Reported measurements

composition, source, cell volume V [Å³]
"Tl4S3 (P21/c, 28 atoms per cell, diffraction)", measured, 781.9
"C7H7BrN2O (P-1, 36 atoms per cell, 295 K, diffraction)", measured, 394.6
"C11H13ClN4O (P1, 30 atoms per cell, 293 K, diffraction)", measured, 296
"YVO4 (zircon type, I41/amd, 24 atoms per cell, single crystal)", measured, 318.7
"InAs (sphalerite, F-43m, 8 atoms per cell, 298 K)", measured, 222.4
"YBe2B5O11 (Pna21, Z = 4, 293 K, diffraction)", measured, 737.9
"ZnNNi3 (cubic anti-perovskite, Pm-3m, Z = 1)", measured, 52.99
"Mg3Bi2 (D5_2 type, P-3m1, 5 atoms per cell)", measured, 140.7
"AgP2 (P21/c, 12 atoms per cell, diffraction)", measured, 225.2
"(CuCl)LaNb2O7 (tetragonal layered perovskite, P4/mmm, 12 atoms per cell, powder)", measured, 176.5
"UNiSn (F-43m, 12 atoms per cell, diffraction)", measured, 263
"Ce2Al15Ru3 (P63/mcm, 80 atoms per cell, 293 K, diffraction)", measured, 1356
"YbB12 (Fm-3m, Z = 4, 130 K, diffraction)", measured, 414.9
"Rb4SnSb6 (P-3, Z = 6, diffraction)", measured, 2781
"ThB4 (UB4 type, P4/mbm, Z = 4, powder)", measured, 216.8
"V2Co2Se2O11 (P21/m, 34 atoms per cell, 292 K, diffraction)", measured, 442.6